formula  symmetry  measured  theory  remark  result
tetragonal cerium nickel ruthenium silicide (Ce2NiRu3Si4)  P-4m2  -  r2SCAN meta-GGA  the magnetic order is undecided  largest atomic moment 0.78 μB; magnetisation 0.14 T; size of the spin polarisation at Fermi level 17 %; lead of parallel spins over the best other order 0.0 meV per magnetic atom
trirutile Ta2VO6  -  -  r2SCAN+U  -  largest atomic moment 2.15 μB; magnetisation 0.00 T; lead of parallel spins over the best other order -10 meV per magnetic atom
orthorhombic iron nickel boride (FeNi2B)  Pnma  -  r2SCAN meta-GGA  -  largest atomic moment 2.76 μB; magnetisation 1.01 T; size of the spin polarisation at Fermi level 39 %; lead of parallel spins over the best other order 34 meV per magnetic atom
monoclinic AgMnAs2O7  C2  -  HSE06 hybrid DFT  -  largest atomic moment 3.34 μB; magnetisation 0.00 T; lead of parallel spins over the best other order -2 meV per magnetic atom
monoclinic NaCu4O(PO4)2Cl  P21/c  -  r2SCAN+U  -  largest atomic moment 0.73 μB; magnetisation 0.00 T; lead of parallel spins over the best other order -6 meV per magnetic atom
triclinic CrSi8As7S8  P1  -  r2SCAN+rVV10  the magnetic order is undecided  largest atomic moment 3.16 μB; magnetisation 0.07 T; lead of parallel spins over the best other order -1 meV per magnetic atom
tetragonal indium molybdenum oxide (In31MoO32)  P4mm  -  r2SCANh  the magnetic order is undecided  largest atomic moment 1.55 μB; magnetisation 0.03 T
tetragonal copper bismuth oxide  P4/ncc  ordered moment 0.85 μB (for Cu, by neutron diffraction)  r2SCAN+U  -  largest atomic moment 0.65 μB; magnetisation 0.00 T; lead of parallel spins over the best other order -7 meV per magnetic atom
TlMg2OsO6  R3  -  HSE06 hybrid DFT  -  largest atomic moment 1.37 μB; magnetisation 0.00 T; lead of parallel spins over the best other order -42 meV per magnetic atom
rhombohedral RhAl31Sb8As24  R3m  -  r2SCAN+rVV10  -  largest atomic moment 0.74 μB; magnetisation 0.00 T; lead of parallel spins over the best other order -13 meV per magnetic atom
orthorhombic iron rhodium boride (FeRh6B3)  Cmc21  FeRh6B3 (alloy, P63mc): saturation moment per atom 0.36 μB (magnetisation measurement)  r2SCAN meta-GGA  -  largest atomic moment 3.10 μB; magnetisation 0.50 T; size of the spin polarisation at Fermi level 22 %; lead of parallel spins over the best other order 12.9 meV per magnetic atom
trigonal intermetallic Co2Pt7  P-31m  -  r2SCAN meta-GGA  -  largest atomic moment 2.26 μB; magnetisation 0.56 T; size of the spin polarisation at Fermi level 14 %; lead of parallel spins over the best other order 15 meV per magnetic atom
WFeBi2  P-3m1  -  r2SCAN+rVV10  the magnetic order is undecided  largest atomic moment 2.97 μB; magnetisation 0.32 T; size of the spin polarisation at Fermi level 28 %; lead of parallel spins over the best other order 0.0 meV per magnetic atom
tetragonal nickel molybdate  I41md  NiMoO4 (C2/m): ordered moment 1.45 μB (for Ni, 1.5 K, neutron powder diffraction)  r2SCAN+U  -  largest atomic moment 1.67 μB; magnetisation 0.36 T; lead of parallel spins over the best other order 1 meV per magnetic atom
tetragonal ordered MgFeSn0.5Ge0.5  P4mm  -  DFT (PBEsol)  -  largest atomic moment 1.52 μB; magnetisation 0.00 T; size of the spin polarisation at Fermi level 0.00 %; lead of parallel spins over the best other order -44 meV per magnetic atom
trigonal strontium manganese fluoride (SrMn2F6)  P-31m  -  r2SCAN+U  the magnetic order is undecided  largest atomic moment 4.27 μB; magnetisation 0.85 T; lead of parallel spins over the best other order 0.0 meV per magnetic atom